Simulation summary

MgScB₄ (Pmmm) by PET-OMAD-S (machine-learned potential) => mean linear thermal expansion coefficient at 300 K 7.838 10⁻⁶/K, mean Grüneisen parameter at 300 K 1.365, heat capacity at constant pressure at 300 K 98.16 J/(mol K), entropy at 298.15 K 68.70 J/(mol K)
zinc-blende InAs (F-43m) by PBEsol => mean linear thermal expansion coefficient at 300 K 5.011 10⁻⁶/K, mean Grüneisen parameter at 300 K 0.597, heat capacity at constant pressure at 300 K 47.70 J/(mol K), entropy at 298.15 K 78.30 J/(mol K); vs experiment: linear thermal expansion coefficient 4.5 10⁻⁶/K (zincblende, 300 K), Grüneisen parameter 0.54 (298 K), heat capacity 47.8 J/(mol K) (300 K), standard entropy 75.701 J/(mol K) (298 K)
TaV (Pm-3m) by PET-OMAD-S (machine-learned potential) => mean linear thermal expansion coefficient at 300 K 8.547 10⁻⁶/K, mean Grüneisen parameter at 300 K 1.685, heat capacity at constant pressure at 300 K 48.32 J/(mol K), entropy at 298.15 K 73.62 J/(mol K)
PtAuCu6 (Fm-3m) by PBEsol => mean linear thermal expansion coefficient at 300 K 12.25 10⁻⁶/K, mean Grüneisen parameter at 300 K 2.152, heat capacity at constant pressure at 300 K 195.60 J/(mol K), entropy at 298.15 K 276.48 J/(mol K)